Task: estimate the GFN1-xTB (tight binding) result for 3R-NbSe2 (-1.5% strain along [11-20], no Poisson relaxation) (remark: doubtful: it relaxed to a cell whose proportions differ from the given one's by over 8%).
Answer: lowest optical-branch frequency at the BZ center (negative for an imaginary mode) 98.48 cm^-1

Q: What does r²SCAN give for rhombohedral Ti2PdAl3 (space group R-3m, rhombohedral) (at the lattice parameters of Zr2PdAl3)?
A: The lowest optical-branch frequency at the BZ center (negative for an imaginary mode) is 105.7 cm^-1.

Q: What does r²SCAN give for hexagonal ZnMoN2 (space group P6_3/mmc, hexagonal) ((10-10) plane strained biaxially by -0.75%)?
A: The lowest optical-branch frequency at the BZ center (negative for an imaginary mode) is 76.62 cm^-1.

Task: estimate the r²SCAN result for monoclinic B3AlP3Sb (space group Cm, monoclinic).
Answer: lowest optical-branch frequency at the BZ center (negative for an imaginary mode) 117.6 cm^-1

Task: estimate the HSE result for orthorhombic Sc3GeTe2 (space group Immm, orthorhombic) (at the lattice parameters of Sc3SiTe2).
Answer: lowest optical-branch frequency at the BZ center (negative for an imaginary mode) 73.05 cm^-1

Q: What does SOGGA give for rock-salt ScN (space group Fm-3m) (+1.5% uniaxial strain along [111])?
A: The lowest optical-branch frequency at the BZ center (negative for an imaginary mode) is 300.5 cm^-1.

Q: What does r²SCAN give for Cu2ZnSiS4 (space group Pmn21) (+2.25% uniaxial strain along [001], other dimensions held)?
A: The lowest optical-branch frequency at the BZ center (negative for an imaginary mode) is 67.68 cm^-1, the average ε∞ is 6.693 and the isotropically averaged refractive index n(λ → ∞) is 2.587.

Task: estimate the rVV10 result for ZrSe3 (space group P21/m) (-2% uniaxial strain along [010]).
Answer: lowest optical-branch frequency at the BZ center (negative for an imaginary mode) 43.05 cm^-1

Q: What does r²SCAN give for tetragonal CdSnSe2 (space group P4/mmm, tetragonal) (at the lattice parameters of PbSnSe2)?
A: The lowest optical-branch frequency at the BZ center (negative for an imaginary mode) is -76.55 cm^-1.

Task: estimate the MACE-MPA-0 (machine-learned potential) result for tetragonal Cs2MnBr4 (space group I4/mmm, tetragonal) (remark: not the ground state).
Answer: lowest optical-branch frequency at the BZ center (negative for an imaginary mode) 23.35 cm^-1

Task: estimate the r²SCAN result for MgCdSn2As4 (space group I-4).
Answer: lowest optical-branch frequency at the BZ center (negative for an imaginary mode) 54.44 cm^-1

Task: estimate the DFT-LDA result for rhombohedral Cs3Li3P2 (space group R-3m, rhombohedral).
Answer: lowest optical-branch frequency at the BZ center (negative for an imaginary mode) 39.26 cm^-1, average ε∞ 6.268 and isotropically averaged refractive index n(λ → ∞) 2.503

Task: estimate the GGA-PBEsol result for orthorhombic Al4AsSb3 (space group Pmm2, orthorhombic).
Answer: lowest optical-branch frequency at the BZ center (negative for an imaginary mode) 58.20 cm^-1

Task: estimate the MACE-MPA-0 (machine-learned potential) result for tetragonal W2IrPt (space group I4/mmm, tetragonal).
Answer: lowest optical-branch frequency at the BZ center (negative for an imaginary mode) 95.18 cm^-1

Task: estimate the r²SCAN+D3(BJ) result for rhombohedral TaS2H (space group R3m, rhombohedral).
Answer: lowest optical-branch frequency at the BZ center (negative for an imaginary mode) 263.8 cm^-1

Task: estimate the GGA-PBEsol result for ZnSnSb2 (space group I-42d) (+0.75% biaxial strain in the (110) plane).
Answer: lowest optical-branch frequency at the BZ center (negative for an imaginary mode) 44.33 cm^-1

Q: What does r²SCAN give for Sr6AsN (space group C2/m) (-1% uniaxial strain along [100])?
A: The lowest optical-branch frequency at the BZ center (negative for an imaginary mode) is 52.51 cm^-1.

Task: estimate the r²SCAN result for 15R-SiC ((11-20) plane strained biaxially by -0.8%).
Answer: lowest optical-branch frequency at the BZ center (negative for an imaginary mode) 170.1 cm^-1

Q: What does PET-OMat-S (machine-learned potential) give for tetragonal V4PdZn (space group P4/mmm, tetragonal)?
A: The lowest optical-branch frequency at the BZ center (negative for an imaginary mode) is 40.08 cm^-1.

Task: estimate the HSE result for monoclinic Rb4HClBr2 (space group P2/m, monoclinic) (uniaxial strain ∥ [001]: -1%).
Answer: lowest optical-branch frequency at the BZ center (negative for an imaginary mode) 35.40 cm^-1

Task: estimate the r²SCAN result for rhombohedral LaGaO3 (uniaxial strain ∥ [1-100]: +2.4%).
Answer: lowest optical-branch frequency at the BZ center (negative for an imaginary mode) 31.23 cm^-1, average ε∞ 4.662 and isotropically averaged refractive index n(λ → ∞) 2.159

Q: What does HSE give for orthorhombic VSi2 (space group Fddd, orthorhombic) (at the lattice parameters of TiSi2)?
A: The lowest optical-branch frequency at the BZ center (negative for an imaginary mode) is 166.8 cm^-1.

Task: estimate the PET-OMat-S (machine-learned potential) result for B19 TiAu (space group Pmma, orthorhombic).
Answer: lowest optical-branch frequency at the BZ center (negative for an imaginary mode) 68.57 cm^-1

Q: What does HSE give for monoclinic BaN2 (space group C2/c, monoclinic) (at the lattice parameters of RaN2)?
A: The lowest optical-branch frequency at the BZ center (negative for an imaginary mode) is 55.77 cm^-1.

Task: estimate the PET-OMat-S+D3(BJ) (machine-learned potential) result for CdI2-type SnSe2 (uniaxial strain ∥ [11-20]: +3%) (remark: doubtful: it relaxed to a cell whose proportions differ from the given one's by over 8%).
Answer: lowest optical-branch frequency at the BZ center (negative for an imaginary mode) 126.5 cm^-1, mean phonon thermal conductivity κph at a temperature of 300 K 4.823 W/(m K), in-plane (⊥ c) lattice thermal conductivity at 300 K 6.639 W/(m K), c-axis lattice thermal conductivity at 300 K 1.190 W/(m K) and mean phonon thermal conductivity κph at 300 K, excluding phonon-isotope scattering 4.909 W/(m K)
Measurements on unstrained SnSe2 (P-3m1) find a thermal conductivity of 0.9 W/(m K) (single crystal, along c, 300 K, laser flash) and a thermal conductivity of 6.9 W/(m K) (single crystal, in the basal plane, 300 K, laser flash).

Q: What does HSE give for Pb2CdSnSe4 (space group R3m) (+0.8% uniaxial strain along [0001])?
A: The lowest optical-branch frequency at the BZ center (negative for an imaginary mode) is 24.65 cm^-1.

Task: estimate the GGA-PBEsol result for orthorhombic HfTa3CN3 (space group Amm2, orthorhombic).
Answer: lowest optical-branch frequency at the BZ center (negative for an imaginary mode) 85.38 cm^-1

Q: What does r²SCAN give for orthorhombic In3AlSb4 (space group Amm2, orthorhombic)?
A: The lowest optical-branch frequency at the BZ center (negative for an imaginary mode) is 34.14 cm^-1, the mean phonon thermal conductivity κph at a temperature of 300 K is 12.06 W/(m K) and the mean phonon thermal conductivity κph at 300 K, excluding phonon-isotope scattering is 12.13 W/(m K).

Q: What does PET-OMat-S (machine-learned potential) give for ZnNi2AuN (space group P4/mmm) (on the lattice of MgNi2AuN)?
A: The lowest optical-branch frequency at the BZ center (negative for an imaginary mode) is 55.25 cm^-1.

Task: estimate the BEEF-vdW result for BiSb5Te9 (space group P3m1).
Answer: lowest optical-branch frequency at the BZ center (negative for an imaginary mode) 10.42 cm^-1

Q: What does PET-OMAD-S (machine-learned potential) give for rhombohedral ScIn3GaN5 (space group R3m, rhombohedral)?
A: The lowest optical-branch frequency at the BZ center (negative for an imaginary mode) is 48.38 cm^-1.

Q: What does MACE-MPA-0 (machine-learned potential) give for tetragonal YGaSi2 (space group P4/mmm, tetragonal)?
A: The lowest optical-branch frequency at the BZ center (negative for an imaginary mode) is -149.4 cm^-1.